tetragonal YMg30CrO32 (P4/mmm) / r2SCAN+U / mean atomic volume 10 Å³ per atom
tetragonal LiTaN2 (I-42d) / RPA@r2SCAN / formation enthalpy -1.0 eV atom⁻¹
orthorhombic Cr2FeIr (Immm) / r2SCAN / Cr 3d projected DOS at the Fermi level (states/eV per Cr atom) 0.59 / Fe 3d projected DOS at the Fermi level (states/eV per Fe atom) 0.73 / Ir 5d projected DOS at the Fermi level (states/eV per Ir atom) 0.51
triclinic ZnGaCl4 (P-1) / r2SCAN+rVV10 shifted to the HSE06 gap / long-wavelength index of refraction 1.83 / high-frequency relative permittivity 3.34 / RI at 589 nm 1.87 / double refraction at long wavelengths 0.062 / Δn at 589 nm 0.076 / Abbe number 28
spinel CdCr2Se4 (Fd-3m) / vdW-DF3-opt2 / mean atomic volume 22 Å³ per atom; vs experiment: volume = 22.12 Å³/atom (diffraction)
HfZrO4 (Pc), La on Zr's site next to Ta on Hf's site, an ordered alloy / HSE06 (remark: some electrons of La_Zr–Ta_Hf(-4) may be the host's own; shallow levels aren't counted) / most negative stable charge state -4 e
hexagonal Y2MgAl3 (P6_3/mmc) / r2SCAN / unscreened Drude plasma frequency ħω_p 3.61 eV / minimum unscreened ħω_p over polarizations 3.47 eV / lowest plasmon energy 13.68 eV / plasmonic figure of merit −ε′/ε″ at 633 nm 0.01 / solar absorptance αs (opaque) 42 % / T_lum (film thickness 10 nm) 20 %
monoclinic LiAl2Te3I (Cm) / r2SCAN+rVV10 / mean atomic volume 32 Å³ per atom
orthorhombic CsRbGa2As2O7 (Imm2) / r2SCAN / formation enthalpy -1.8 eV atom⁻¹
orthorhombic Mg5In6Sn (0 0 1) surface (Immm), MgIn2-terminated, with Mg beneath / r2SCAN / workfunction 4.0 eV
triclinic Co3Cr3Sb2O16 (P1) / r2SCAN+U / TC 21 K / magnetic ordering temperature in the mean-field approximation 161 K / Weiss temperature θW 119 K / energy span of the magnon dispersion 84 meV
monoclinic LiTlAgCl5 (C2/c) / r2SCAN+rVV10 / E_hull 36 meV/atom / atomisation energy per atom 2.85 eV atom⁻¹ / density ρ 4.24 g/cm^3 / heat of formation with spin-orbit effects included -1.122 eV atom⁻¹
monoclinic LuWO4 (P2/c) / r2SCAN+U / absolute local spin moment on W including SOC 0.38 μB
Sr7Bi3O2 (I4/mmm) / r2SCAN+rVV10 / elastic shear modulus 21.9 GPa / modulus of elasticity in tension 55.7 GPa / negative ratio of transverse to axial strain 0.27 / density ρ 5.94 g/cm^3 / K 39.1 GPa / AU 1.1
monoclinic HfW3Mo4N8 (Pm), C(N) (site 2 of 8), sublattice concentration 1/16 / HSE06 (remark: doubtful: it includes the strain energy of another functional's geometry) / substitutional energy 1.1 eV
hexagonal NH4MnBr3 (P6_3) / r2SCAN+U+rVV10 / average spin moment per Mn atom including induced moments 5 μB
tetragonal CuInSe2 (P-4m2), at T = 300 K / r2SCAN+rVV10 / lattice thermal conductivity κL of an individual 100 nm crystallite along the a axis 3.7 W m⁻¹ K⁻¹ / lattice thermal conductivity κL of an individual 100 nm crystallite along the b axis 3.7 W m⁻¹ K⁻¹ / κL ∥ c (within one 100 nm grain) 2.7 W m⁻¹ K⁻¹
tetragonal Tl4HgBr6 (P4/mnc) / r2SCAN+rVV10 shifted to the HSE06 gap / long-wavelength index of refraction 2.29 / high-frequency relative permittivity 5.23 / RI at 589 nm 2.41 / double refraction at long wavelengths 0.070 / Δn at 589 nm 0.083 / photon energy at which the direct absorption coefficient reaches 1 μm⁻¹ 3.03 eV
TbAl2Si2 (P-3m1) / r2SCAN / phonon cutoff energy 48 meV
Rb3KSr3Bi(CO3)4SF3 (Pmm2) / HSE06 with spin-orbit coupling / HSE06+SOC band gap indirectness (E_dir − Eg) 0.07 eV
orthorhombic BaCa2Si6 (Immm) / r2SCAN / density of states at the Fermi level 0.15 per eV per atom
Cu3Au(111)/single-layer WS2 contact / r2SCAN+rVV10 / ideal work of separation (unrelaxed) 0.817 J/m² / interface distance d 2.437 Å / WF of the contact 4.738 eV / vacuum-level shift ΔE_vac upon sheet adsorption -0.234 eV
monoclinic SbP3O9 (Cc) / r2SCAN shifted to the HSE06 gap / long-wavelength index of refraction 1.64 / high-frequency relative permittivity 2.70 / RI at 589 nm 1.66 / double refraction at long wavelengths 0.037 / Δn at 589 nm 0.040 / Abbe number 46
orthorhombic CeSi (Pnma) / PBEsol / mean atomic volume 22 Å³ per atom; vs experiment: volume = 24.42 Å³/atom (diffraction)
trigonal CsLaHgBr6 (P312), at 1 GPa / SevenNet-0 (machine-learned potential) / lowest optical phonon frequency at Γ (imaginary shown as negative) 18.94 1/cm
trigonal KPbBiBr6 (P-31c) / r2SCAN+rVV10 shifted to the HSE06 gap / ordinary-ray index of refraction at a wavelength of 589 nm 2.15 / index of refraction along c at a wavelength of 589 nm 2.12
tetragonal CdNi2O4 (I4_1/amd) / r2SCAN+U / largest local moment 1.03 μB / saturation magnetic polarisation Js 0.30 T / E(lowest non-FM order) − E(FM) 2 meV per magnetic atom
triclinic Ca2MgAl2Si3O12 (P-1) / r2SCAN / K/G 1.64 / speed of sound (longitudinal) 8.43 km s⁻¹ / shear-wave speed cs 4.89 km s⁻¹ / vm 5.42 km s⁻¹ / Debye temp. 732 K / theoretical minimum κL 2.1 W m⁻¹ K⁻¹
orthorhombic Cd3S2Se (Pmn2_1) / r2SCAN0 / calculated largest energy gap near the Fermi level 2.666 eV / calculated E_gap (HOMO-LUMO) 2.666 eV
Ca2NbN3 (C2/c), holes / r2SCAN+SOC / (S²σ/τ)_max at T = 300 K 4.4 ×10¹⁰ W/(m K² s) / (S²σ/τ)_max at T = 600 K 12 ×10¹⁰ W/(m K² s) / (S²σ/τ)_max at T = 900 K 21 ×10¹⁰ W/(m K² s)
monoclinic Co2O(PO4) (C2/c), at T = 600 K / r2SCAN+U / frequency below which phonons contribute 50% of κL 85 1/cm / frequency below which phonons contribute 90% of κL 280 1/cm
cubic Fe13Pb3 (Pm-3m) / r2SCAN / average energy of a set of vacancies -0.45 eV